Computed values

r2SCAN gives Pd<sub>2</sub>GdSi<sub>2</sub> (I4/mmm) a principal component of the electric field gradient at the gadolinium site of 0.12 ×10²¹ V/m², a η<sub>Q</sub>(Gd) of 0.84, a Gd quadrupolar coupling constant C<sub>Q</sub> (absolute value) of 3.63 MHz, a maximum gadolinium nuclear quadrupole resonance (NQR) frequency of 2.01 MHz, a principal component of the electric field gradient at the palladium site of 1.14 ×10²¹ V/m² and a η<sub>Q</sub>(Pd) of 0.04.

r²SCAN+rVV10 predicts that Ta<sub>2</sub>BiS<sub>7</sub> (P-1) has a magnetic moment per atom of 0.00 Bohr magnetons per atom.

PBEsol gives orthorhombic indium vanadate (biaxial ε<sub>∥</sub> = -0.75%, (100) plane) a mean atomic volume of 13.4 A^3/atom. Measurements on unstrained InVO4 (Cmcm) find a volume of 13.53 Å³/atom (diffraction).

HSE06 predicts that a substitutionally disordered alloy of Ba<sub>0.743</sub>Ca<sub>0.257</sub>F<sub>2</sub> (Fm-3m) has a calculated E<sub>gap</sub> with SO coupling of 8.38 eV.

PET-OMAD-S (machine-learned potential) gives Ga<sub>5</sub>InAs<sub>6</sub> (P31m) a lowest ω<sub>opt</sub>(Γ) (< 0 if imaginary) of 51.60 1/cm, a lattice thermal conductivity at 300 K, averaged over x, y and z of 16.06 W/(m·K), a phonon thermal conductivity perpendicular to the c-axis at 300 K of 15.77 W/(m·K), a lattice thermal conductivity κ<sub>L</sub> along c at 300 K of 16.65 W/(m·K) and a Tr(κ<sub>L</sub>)/3 at 300 K with zero isotopic mass variance of 16.17 W/(m·K).

r²SCAN+SOC predicts that Tl<sub>2</sub>B<sub>4</sub>O<sub>7</sub> (P-1) has a valence-band spin splitting Δ<sub>v</sub> of 0.00 meV, a coefficient α of the SOC-induced valence-band spin splitting of 0.00 eV Å, a CB spin splitting of 0.00 meV and a spin-splitting coefficient α<sub>CB</sub> of 0.00 eV Å.

r2SCAN predicts that thenardite (Na2SO4) (Fddd) has a c-axis hole effective mass of 3.6 m_e, a hole effective mass along the b axis of 7.7 m_e and a m*<sub>h</sub>,a of 21 m_e.

r2SCAN gives Ir<sub>2</sub>YSi<sub>4</sub> (Pnma) a bulk resistivity times mean free path along the axis where the product is largest of 90.7 ×10⁻¹⁶ Ω m².